DFT results

[r²SCAN+rVV10] CeK4Pu3S8 (space group R-3m): calculated band gap = 0.35 eV
[r²SCAN+SOC] Cl6MgMnPb (space group P-31c): magnetic anisotropy constant = -0.056 MJ/m³, magnetic anisotropy energy = -0.078 meV per magnetic atom
[r2SCAN meta-GGA] chalcopyrite As2BeSn: mean longitudinal polar phonon = 30 meV
[r²SCAN+SOC] C16H22Br2N2 (space group P-1): valence spin splitting = 0.00 meV, valence spin splitting coefficient α = 0.00 eV Å, conduction spin splitting = 0.00 meV, conduction spin splitting coefficient α = 0.00 eV Å
[r²SCAN with spin-orbit coupling] B12H10O24Zn (space group P21/c), after r2SCAN+rVV10 structural relaxation: calculated band gap = 6.51 eV
[DFT (PBEsol)] FePTa4 (space group P4/mcc), under biaxial strain of +2.4% in the (001) plane, other dimensions fixed: calculated band gap = 0.00 eV
[PBEsol+U] MgNdNi2P2 (space group P-3m1): magnetic moment = 0.52 μB/atom
[r2SCAN meta-GGA] Fe14VZn (space group Cmmm): magnetisation = 2.06 T, spin polarisation at Fermi level = -22 %
[r2SCAN meta-GGA] CrO6PdSn (space group P42nm), at a temperature of 300 K: lattice thermal conductivity = 17 W/(m K), isotopically pure lattice thermal conductivity = 17 W/(m K), lattice thermal conductivity in 100 nm grains = 10 W/(m K), lattice thermal diffusivity = 6.0 mm²/s, isochoric heat capacity = 2.82 MJ/(m³ K), heat capacity weighted anharmonic linewidth percent of frequency = 1.0
[r2SCAN meta-GGA] Cu2MnHfS4 (space group I-42m), at 300 K: cubic forces at classical thermal displacements percent of harmonic = 22, four phonon percent of heat carrying phonons scattering = 31, tunnelling percent of conductivity = 4
[r2SCAN meta-GGA] NaBaAgSnS4 (space group I-4), at 3 GPa: change in volume = -6.512 %
[r²SCAN+rVV10 shifted to the HSE06 gap] GeK2NpS4 (space group P2/m): refractive index at long wavelengths = 2.50, electronic permittivity = 6.25, refractive index at 589 nm = 2.66, birefringence at long wavelengths = 0.361, birefringence at 589 nm = 0.521, onset of direct absorption at 1 per μm = 1.76 eV
[r²SCAN+SOC] Ba3N2O12Si6 (space group P-3), p-type carriers: Seebeck coefficient at 300 K (doping 1e+18 per cm³) = 666 μV/K, Seebeck coefficient at 300 K (doping 1e+19 per cm³) = 469 μV/K, Seebeck coefficient at 300 K (doping 1e+20 per cm³) = 281 μV/K, Seebeck coefficient at 300 K (doping 1e+21 per cm³) = 121 μV/K
[r2SCAN meta-GGA] A15 Nb3Rh: energy given off on taking up H2 = 0.79 eV per molecule, mass that the first step takes up as H2 = 0.26 %
[r2SCAN meta-GGA] K4SnO4 (space group P-1), 119Sn Mössbauer spectrum: isomer shift against CaSnO3 or SnO2 (Sn) = 0.64 mm/s, quadrupole splitting (Sn) = 0.32 mm/s, field gradient Vzz (Sn) = -3.63 ×10²¹ V/m², field gradient's asymmetry (Sn) = 0.54
[r²SCAN+rVV10] amorphous Sn0.43Ge0.29In0.28Ox (remark: a learned potential made the glass; this method failed its lab check; its conductivities tend to be low): Allen-Feldman thermal conductivity at 300 K = 0.742 W/(m K), thermal diffusivity at 300 K = 0.306 mm²/s
[r2SCAN meta-GGA] sapphire (alumina): density = 3.99 g/cm³, energy above competing phases = -314 meV/atom, cohesive energy = 6.45 eV/atom [experiment: density = 3.98 g/cm³ (sapphire, 293 K), cohesive energy = 3052 kJ/mol (α, 0 K, from formation enthalpies)]
[HSE06 hybrid DFT] AsI6Li2Rb (space group R-3): calculated least direct gap = 3.40 eV, calculated band gap with spin-orbit coupling = 3.11 eV, calculated least direct gap with spin-orbit coupling = 3.17 eV
[r²SCAN+SOC] HgOTl (space group C2/m): r2SCAN gap with the coupling = 0.72 eV
[r2SCAN meta-GGA] Cu2LaScSi2 (space group P-3m1): permittivity at 633 nm (ε1) = 7.8, permittivity at 633 nm (ε2) = 16
[r2SCAN meta-GGA] MnMo(331) slab (space group Fd-3m): surface energy = 2.66 J/m2
[MACE-MPA-0 (machine-learned potential)] BaCuGe3 (space group I4mm): shear modulus (Hill average) = 23.62 GPa, Young's modulus (Hill average) = 62.09 GPa, elastic constant C11 = 83.59 GPa, elastic constant C12 = 46.95 GPa, elastic constant C13 = 38.70 GPa, elastic constant C33 = 85.45 GPa
[PET-OMAD-S (machine-learned potential)] Rb2Ag2SeTe (space group P-6m2): elastic constant C44 = 12.21 GPa, Poisson's ratio (Hill average) = 0.259, longitudinal speed of sound in a polycrystal = 3.043 km/s, transverse speed of sound in a polycrystal = 1.735 km/s, elastic Debye temperature = 182.5 K
[r2SCAN meta-GGA] bismuth tungstate (space group Pca21) (remark: signs depend on the cell's orientation): Pockels coefficient (r13) = -9.61 pm/V, Pockels coefficient (r51) = -9.16 pm/V, Pockels coefficient (r33) = -8.82 pm/V, Pockels coefficient (r42) = -5.31 pm/V, Pockels coefficient (r23) = -4.66 pm/V
[r2SCAN meta-GGA] γ-K5Mo4O16Yb: volume = 16.6 Å³/atom [experiment: volume = 16.53 Å³/atom (diffraction)]
[r²SCAN+SOC] Ru6Ti5W (space group Immm) (remark: doubtful: it includes the strain energy of another functional's geometry): formation energy = -0.66 eV/atom
[r2SCAN meta-GGA] AlFe5Ga2(114) slab (space group I4/mmm): surface energy = 1.72 J/m2
[GFN1-xTB (tight binding)] ordered GaP0.4As0.6 (space group I-4m2): lowest optical phonon at the zone centre (negative if imaginary) = 53.41 cm⁻¹
[r2SCAN meta-GGA] ordered W0.5Mo0.5Si2(110) slab (space group P4/mmm): work function = 4.17 eV
[r2SCAN meta-GGA] AlAuLaZn2 (space group Imm2): electrons per atom (filled shells, La 5d) = 2.4, band centre from the Fermi level (filled shells, La 5d) = -2.16 eV, electrons per atom (filled shells, La 4f) = 0.2, band centre from the Fermi level (filled shells, La 4f) = -1.65 eV, electrons per atom (filled shells, Au 5d) = 9.6, band centre from the Fermi level (filled shells, Au 5d) = -5.13 eV
[r²SCAN+U] CsF8Rb2U (space group I-4m2): nearest neighbours (U–F) = 2.20 Å, nearest neighbours (Rb–F) = 2.88 Å, nearest neighbours (Cs–F) = 2.94 Å
[r²SCAN+rVV10 with HSE06 band edges] GeSSe (space group P21/c), N_{Se} center: zero phonon line (electron capture at charge 0) = 1.53 eV, relaxation energy (electron capture at charge 0) = 0.46 eV, mean phonon energy (electron capture at charge 0) = 43 meV, lower bound on the Huang Rhys factor (electron capture at charge 0) = 10.7, classical barrier to nonradiative capture (electron capture at charge 0) = 0.62 eV, emission peak if radiative (electron capture at charge 0) = 1.07 eV